DFT results

Task: estimate the PET-OMAD-S (machine-learned potential) result for lutetium nickel borocarbide (I4/mmm, #139).
Answer: elastic stiffness constant C44 56.58 GPa, Poisson's ratio νH in the Hill approximation 0.328, vL (polycrystal) 5.764 km s⁻¹, S-wave velocity of the polycrystalline material 2.915 km s⁻¹ and θD from the mean sound velocity 447.6 K
In experiments on it, the C44 is 59.7 GPa (77 K, ultrasonic phase method) and the Debye temperature is 360 K (calorimetric, specific heat).

Task: estimate the PBEsol result for Sr2HfPbO6 (Fm-3m) (at 1.5 GPa).
Answer: average electron effective mass 0.32 m_e

Task: estimate the r2SCAN, Reuss's bound at 300 K result for AuCu3-type ThSn3 (Pm-3m).
Answer: Reuss bulk modulus KR at room temperature (r2SCAN) 69.2 GPa

Task: estimate the rev-vdW-DF2 result for the PtPdSi2 (010) surface (P2_1/m, #11) (5.3 Å film).
Answer: WF 4.89 eV